First-principles data

When YTiInAl [P4mm, #99] is calculated with PBEsol+DMFT (remark: not the ground state), the electronic heat capacity coefficient γ is 20.716 mJ/(mol K²). We ran PBEsol+DMFT on Ti4AgAl3 [I4/mmm, #139] (cell parameters taken from Sc4AgAl3) and found that its electronic heat capacity coefficient γ is 38.928 mJ/(mol K²). When ordered Zr0.5Ti1.5Sb [Pmc21, #26] is calculated with r2SCAN, the energy above hull is 109 meV/atom, the cohesive energy is 4.67 eV/atom, the states at Fermi level is 0.49 per eV per atom, the unenhanced Sommerfeld coefficient is 3.45 mJ/(mol K²), the density is 6.80 g/cm³ and the formation energy with spin-orbit coupling is -0.530 eV/atom. We ran r2SCAN+rVV10, harmonic on La5Sb4Te [Immm, #71] and found that its top of the phonon spectrum by r2SCAN is 147 cm⁻¹, its vibrational entropy at 298 K by r2SCAN is 435 J/(mol K), its most imaginary phonon (negative, or 0 if there is none) by r2SCAN is 0 cm⁻¹, its root-mean-square displacement of Te along one axis at 0 K by r2SCAN is 0.0383 Å, its mean frequency of Te's vibrations by r2SCAN is 101 cm⁻¹ and its mean force constant of Te by r2SCAN is 82 N/m. We ran r2SCAN+rVV10 on KPu3Cl8 [Pm-3m, #221] and found that its energy above hull is 0.0 meV/atom, its cohesive energy is 4.31 eV/atom, its states at Fermi level is 0.95 per eV per atom, its unenhanced Sommerfeld coefficient is 27.0 mJ/(mol K²), its density is 5.41 g/cm³ and its formation energy with spin-orbit coupling is -2.367 eV/atom. When TaVPt6 [Cmmm] (+0.8% biaxial strain in the (001) plane) is calculated with PBEsol+DMFT, the electronic heat capacity coefficient γ is 17.016 mJ/(mol K²). We ran PBEsol+DMFT on Zr2TiSe3Te3 [P3m1] and found that its electronic heat capacity coefficient γ is 5.670 mJ/(mol K²). When Zr2PtNi [Amm2, #38] is calculated with PBEsol+DMFT, the electronic heat capacity coefficient γ is 5.404 mJ/(mol K²). When BaNiCuSb2 [I-4m2, #119] is calculated with r2SCAN, the energy above hull is 68 meV/atom, the cohesive energy is 3.67 eV/atom, the states at Fermi level is 0.37 per eV per atom, the unenhanced Sommerfeld coefficient is 4.40 mJ/(mol K²), the density is 7.16 g/cm³ and the formation energy with spin-orbit coupling is -0.538 eV/atom. We ran PBEsol on SnSi5 [Imm2, #44] and found that its lowest optical phonon at the zone centre (negative if imaginary) is 84.73 cm⁻¹, its mean linear thermal expansion coefficient at 300 K is 2.932 10⁻⁶/K, its mean Grüneisen parameter at 300 K is 0.458, its heat capacity at constant pressure at 300 K is 125.22 J/(mol K) and its entropy at 298.15 K is 141.42 J/(mol K). When LiTi2Te4 [R-3m] (double counting: fixed, bands: pbesol, kelvin: 600) is calculated with PBEsol+DMFT at 600 K with a fixed double counting, the magnetic ions' share of the states at the poorer edge of the gap by DMFT, taken as 0 if there is no gap or a wide band sets it is 0.00 % and the electronic heat capacity coefficient by DMFT is 27.3 mJ/(mol K²). When Zr3NiO [Cmcm, #63] (+0.75% equibiaxial strain in (010)) is calculated with PBEsol+DMFT, the electronic heat capacity coefficient γ is 8.935 mJ/(mol K²). We ran r2SCAN on Ba2CuO2Cl [R-3m, #166] and found that its isochoric heat capacity (50 K) is 52.8 J/(mol K), its isochoric heat capacity (100 K) is 91.2 J/(mol K), its isochoric heat capacity (200 K) is 121.8 J/(mol K), its isochoric heat capacity (298 K) is 133.8 J/(mol K), its isochoric heat capacity (600 K) is 145.2 J/(mol K) and its isochoric heat capacity (1000 K) is 148.2 J/(mol K). We ran r2SCAN+rVV10 on InTe [R3m, #160] and found that its isochoric heat capacity (50 K) is 25.8 J/(mol K), its isochoric heat capacity (100 K) is 40.0 J/(mol K), its isochoric heat capacity (200 K) is 47.0 J/(mol K), its isochoric heat capacity (298 K) is 48.6 J/(mol K), its isochoric heat capacity (600 K) is 49.6 J/(mol K) and its isochoric heat capacity (1000 K) is 49.8 J/(mol K). In experiments on InTe (I4/mcm), the heat capacity is 50.68 J/(mol K) (298.15 K, adiabatic calorimetry). We ran r2SCAN on La2Al3Sn3 [Pmmm, #47] and found that its energy above hull is 109 meV/atom, its cohesive energy is 3.97 eV/atom, its states at Fermi level is 0.56 per eV per atom, its unenhanced Sommerfeld coefficient is 10.56 mJ/(mol K²), its density is 5.95 g/cm³ and its formation energy with spin-orbit coupling is -0.424 eV/atom. We ran r2SCAN on Remeika phase La3Ir4Sn13 and found that its energy above hull is 0.0 meV/atom, its cohesive energy is 4.70 eV/atom, its states at Fermi level is 0.35 per eV per atom, its unenhanced Sommerfeld coefficient is 16.6 mJ/(mol K²), its density is 9.57 g/cm³ and its formation energy with spin-orbit coupling is -0.556 eV/atom. When Sc3CoRh2Pt6 [C2/m, #12] (-1.2% equibiaxial strain in (001)) is calculated with PBEsol+DMFT, the electronic heat capacity coefficient γ is 64.72 mJ/(mol K²). We ran r2SCAN on NiCu9Au2 [P-1] and found that its energy above hull is 28 meV/atom, its cohesive energy is 3.88 eV/atom, its states at Fermi level is 0.28 per eV per atom, its unenhanced Sommerfeld coefficient is 7.9 mJ/(mol K²), its density is 11.4 g/cm³ and its formation energy with spin-orbit coupling is -0.009 eV/atom. When 2H-SnS2 is calculated with r2SCAN+rVV10, the isochoric heat capacity (50 K) is 15.3 J/(mol K), the isochoric heat capacity (100 K) is 37.5 J/(mol K), the isochoric heat capacity (200 K) is 60.6 J/(mol K), the isochoric heat capacity (298 K) is 67.8 J/(mol K), the isochoric heat capacity (600 K) is 72.9 J/(mol K) and the isochoric heat capacity (1000 K) is 74.1 J/(mol K). Experimentally, it has a heat capacity of 70.11 J/(mol K) (298.15 K, evaluated compilation). When MgCd3Se4 [P-43m] is calculated with r2SCAN+rVV10, the vibrational entropy (50 K) is 60.0 J/(mol K), the vibrational entropy (100 K) is 136.0 J/(mol K), the vibrational entropy (200 K) is 248.8 J/(mol K), the vibrational entropy (298 K) is 322.4 J/(mol K), the vibrational entropy (600 K) is 458.4 J/(mol K) and the vibrational entropy (1000 K) is 560.0 J/(mol K). When Ta2Mo3 [I4/mmm, #139] is calculated with r2SCAN, the energy above hull is 0.0 meV/atom, the cohesive energy is 6.76 eV/atom, the states at Fermi level is 0.55 per eV per atom, the unenhanced Sommerfeld coefficient is 6.50 mJ/(mol K²), the density is 13.13 g/cm³ and the formation energy with spin-orbit coupling is -0.203 eV/atom. We ran r2SCAN on MgS2 [Pa-3, #205] and found that its lowest optical phonon at the zone centre (negative if imaginary) is 127.0 cm⁻¹, its mean linear thermal expansion coefficient at 300 K is 11.20 10⁻⁶/K, its mean Grüneisen parameter at 300 K is 1.185, its heat capacity at constant pressure at 300 K is 66.18 J/(mol K) and its entropy at 298.15 K is 72.18 J/(mol K). We ran r2SCAN, harmonic, at constant volume on AgBiCl4 [P2/c, #13] and found that its harmonic heat capacity at 298 K by r2SCAN is 144.6 J/(mol K). When TiMoB2 [Amm2] is calculated with first-order quasi-harmonic phonons in HSE06 (with r2SCAN's k-mesh correction), the mean linear thermal expansion at 300 K by HSE06 is 4.8 10⁻⁶/K, the mean linear thermal expansion from 300 to 1000 K by HSE06 is 6.2 10⁻⁶/K, the mean Grüneisen parameter at 300 K by HSE06 is 1.45, the thermal pressure coefficient at 300 K by HSE06 is 4.09 MPa/K, the Reuss bulk modulus at 300 K by HSE06 is 280.5 GPa and the heat capacity at constant pressure at 300 K by HSE06 is 69.6 J/(mol K).